1L-InSe/1T-TaSe₂ interface by r2SCAN+rVV10 with HSE06 band edges (remark: this method failed a lab check: a barrier's change between two contacts, against spectra) => electron barrier height 0.760 eV, hole barrier height 1.65 eV
SrRh6Sn6 (Immm) by DFT (r2SCAN) => stiffness coefficient c44 61.7 GPa, stiffness coefficient c55 80.0 GPa, stiffness coefficient c66 59.2 GPa
LaLu2TaO7 (Cmcm) by DFT (PBEsol) => computed width of the largest electronic gap close to E_F 3.487 eV, computed gap between the highest occupied and lowest unoccupied levels 3.487 eV
Co₂AuSi₄ (R-3m), cadmium-for-gold substitution, 1 in 4 by vdW-DF3-opt2 (remark: doubtful: it includes the strain energy of another functional's geometry) => substitution energy 0.4 eV
Nd₂Zn₆Ge₃(11-21) (P-62m), terminated by Zn over Ge by DFT (r2SCAN) => vacuum work function 4.4 eV
Ca₅LaTe₆ (C2/m) by r2SCAN+rVV10 => plasma energy ħω_p 2.53 eV, RMS Fermi velocity 5.66 ×10⁵ m/s, λ × ρ_0 44.2 ×10⁻¹⁶ Ω m², plasma frequency along the direction where it is lowest 2.43 eV, highest plasma frequency ω_p in any direction 2.62 eV, resistivity × MFP along the best axis 41.5 ×10⁻¹⁶ Ω m²
H₉Si₃N (P-1) by r2SCAN+rVV10 => effective electron mass at 7° to the [011] direction 0.66 m₀, effective electron mass at 11° to the [1−11] direction 0.69 m₀, m_e* at 16° from the (100) plane normal 0.81 m₀
IrCu₂Al (P2/m) by PET-OMAD-S (machine-learned potential) => V/N 13 Å3/atom
amorphous Zr54W28Al18 by DFT (r2SCAN) (remark: a learned potential made the glass) => mass density 8.83 g/cm3
kesterite CZTS by DFT (r2SCAN) => pressure coefficient of the band gap dE_g/dP 38.9 meV/GPa, computed volumetric deformation potential of the energy gap -3.00 eV, computed derivative of the smallest direct gap with respect to ln V -3.00 eV, bulk modulus 77.2 GPa [experiment: bulk modulus = 74 GPa (ordered kesterite, 300 K, high-pressure powder XRD)]
Sr₆PdAu (R-3) by DFT (r2SCAN) => incompressibility 18 GPa
strontium dialuminate (C2/c) by DFT (r2SCAN) => one-dimensional rms displacement of Sr atoms at 298 K 0.085 Å, one-dimensional rms displacement of Al atoms at 298 K 0.070 Å, one-dimensional rms displacement of O atoms at 298 K 0.086 Å
Rb4PrHo3Se8 (R-3m) by r2SCAN+rVV10 => formation energy relative to the convex hull 6 meV per atom, ρ 5.48 g/cm3
Na₄PdGeO₆ (C2) by DFT (r2SCAN) => computed direct gap E_g^dir 2.09 eV
SrSbBr (C2/m) by r2SCAN+rVV10 => net magnetic moment μ 0.0 μB per atom
BeCd₄Se₅ (R3m) by DFT (r2SCAN) => lowest optical-branch frequency at the BZ center (negative for an imaginary mode) 24.25 cm^-1
BaSn₂O₃ (C2/c) by DFT (r2SCAN) => a-axis length 5.691 Å, lattice constant b 10.82 Å, cell length c 8.150 Å, ρ 5.594 g/cm3, average distance from each atom to its closest neighbor 2.163 Å, β (conventional cell) 90.76 °
Fe-B-Hf glass (20 at.% B and 13 at.% Hf, balance Fe) by DFT (r2SCAN) (remark: a learned potential made the glass) => isochoric specific heat capacity from harmonic phonons at 100 K 0.189 J/g·K, isochoric specific heat capacity from harmonic phonons at 150 K 0.259 J/g·K, isochoric specific heat capacity from harmonic phonons at 200 K 0.300 J/g·K, isochoric specific heat capacity from harmonic phonons at 250 K 0.327 J/g·K, isochoric specific heat capacity from harmonic phonons at 300 K 0.344 J/g·K, isochoric specific heat capacity from harmonic phonons at 400 K 0.364 J/g·K
AgCrZrS₄ (Imma), at 300 K by DFT (r2SCAN) => lattice contribution to the thermal conductivity 2.3 W/mK, phonon thermal conductivity of the isotopically pure crystal 2.3 W/mK, polycrystalline lattice thermal conductivity (100 nm grain size) 1.6 W/mK, lattice thermal diffusivity (D_lat) 1.2 mm²/s, heat capacity at constant volume (C_v) 1.82 MJ/(m³ K), anharmonic phonon line width in % of frequency (heat-capacity-weighted average) 3.2
AgGa₂O₂(AsO₄) (C2/c) by r2SCAN shifted to the HSE06 gap => refractive index at 589 nm for light polarized along a 1.80, refractive index along the b axis at 589 nm 1.81, refractive index along c* at a wavelength of 589 nm 1.84
NaZn2(SO3)2(OH)·H2O (P-1) by r2SCAN+rVV10 => stiffness coefficient c11 136 GPa, stiffness coefficient c12 40.6 GPa, stiffness coefficient c13 37.5 GPa, stiffness coefficient c22 71.2 GPa, stiffness coefficient c23 40.9 GPa, stiffness coefficient c33 85.3 GPa
MgZnBeO₃ (Cc) by DFT (r2SCAN) => ρ 4.14 g/cm3, signed distance to the hull of all other phases (positive above) 61 meV per atom, cohesive energy E_c 5.05 eV per atom
L12 TiCo₃ (Pm-3m), +0.8% uniaxial strain along [111] by DFT (r2SCAN) (remark: doubtful) => net magnetic moment μ 0.7 μB per atom
YPt₂In (P2₁/m) by DFT (r2SCAN) => formation energy -1.0 eV per atom